Task: estimate the r2SCAN+SOC result for electrons in Ba2TiS4 (P21/m).
Answer: thermoelectric power (TEP) at 600 K with doping of 1e+18 per cubic centimetre -689 uV/K, thermoelectric power (TEP) at 600 K with doping of 1e+19 per cubic centimetre -491 uV/K, thermoelectric power (TEP) at 600 K with doping of 1e+20 per cubic centimetre -293 uV/K and thermoelectric power (TEP) at 600 K with doping of 1e+21 per cubic centimetre -108 uV/K

Q: What does r2SCAN+rVV10 shifted to the HSE06 gap give for Rb2NbBr2Cl4 (I4/mmm)?
A: The ordinary refractive index at 589 nm is 1.75 and the refractive index along the c axis at 589 nm is 1.60.

Task: estimate the HSE06 result for B on In's site in zinc-blende InP (F-43m).
Answer: magnetic moment (q = 0) 0 μB

Q: What does r2SCAN give for Ba2Mg6AgAl (R-3m)?
A: The density of states at the Fermi level is 0.46 per eV per atom.

Task: estimate the HSE06 result for hafnium substituting for gallium (Hf_Ga) in GaN (remark: further charges may be stable).
Answer: (1+/0) defect level below the bottom of the conduction band 0.03 eV

Task: estimate the r2SCAN result for Ba2AgAu4Si3 (P-4m2).
Answer: free-carrier plasma frequency 4.28 eV, root mean square (RMS) electron velocity on the Fermi surface 6.24 ×10⁵ m/s, ρ0λ product 17.9 ×10⁻¹⁶ Ω m², minimum plasma frequency 3.27 eV, maximum Drude plasma frequency 4.71 eV and resistivity–mean free path product along the best axis 14.4 ×10⁻¹⁶ Ω m²

Q: What does r2SCAN give for wollastonite-1A (CaSiO3)?
A: The elastic constant C11 is 191 GPa, the elastic constant C12 is 55.8 GPa, the elastic constant C13 is 55.6 GPa, the elastic constant C22 is 207 GPa, the elastic constant C23 is 71.6 GPa and the elastic constant C33 is 167 GPa.

Q: What does r2SCAN+U shifted to the HSE06 gap give for NiCr5O9 (P-3)?
A: The ordinary refractive index at 589 nm is 2.71 and the refractive index along the c axis at 589 nm is 2.58.

Q: What does r2SCAN+rVV10 give for CsRbGeS3 (C2/m)?
A: The elastic constant C46 is 0.1 GPa.

Task: estimate the r2SCAN shifted to the HSE06 gap result for RbPb (I41/acd).
Answer: calculated energy difference ΔE (absorption onset minus band gap) 0.35 eV, direct absorption onset at α = 10 μm⁻¹ 1.40 eV, absorption coefficient at 589 nm from direct transitions 50 per μm and theoretical maximum power conversion efficiency of a 0.5 μm thick solar cell from direct absorption 21.0 %

Task: estimate the r2SCAN+rVV10 result for HgSn2Bi2 (P4/mbm).
Answer: free-carrier plasma frequency 5.63 eV, root mean square (RMS) electron velocity on the Fermi surface 8.73 ×10⁵ m/s, ρ0λ product 14.7 ×10⁻¹⁶ Ω m², minimum plasma frequency 4.79 eV, maximum Drude plasma frequency 7.02 eV and resistivity–mean free path product along the best axis 9.79 ×10⁻¹⁶ Ω m²

Q: What does r2SCAN give for Ag7CmV7MoO8F32 (P1)?
A: The volume is 13.1 A^3/atom.

Q: What does r2SCAN give for Ni3Zn2Si (Cmmm)?
A: The volume-specific absorption cross-section σ_abs/V of a small sphere in H₂O (400–700 nm) is 25 μm²/μm³ and the volume-specific absorption cross-section σ_abs/V of a small sphere in H₂O (700–1350 nm) is 6.9 μm²/μm³.

When Co2B (I4/mcm) is measured, the volume is 8.85 Å³/atom (diffraction).
Task: estimate the r2SCAN result for Co2B (I4/mcm).
Answer: volume 8.6 A^3/atom

Q: What does HSE06 give for RbK2BiBr6 (R3)?
A: The calculated smallest direct gap is 4.58 eV, the calculated band gap including spin-orbit coupling is 3.41 eV and the calculated spin-orbit-corrected direct band-gap energy is 3.44 eV.

Q: What does r2SCAN give for BaCu3InS4 (Ama2)?
A: The hole mass along the a-axis is 0.43 m0, the mh* (∥ c) is 3.9 m0 and the b-axis hole mass mh,b is 8.7 m0.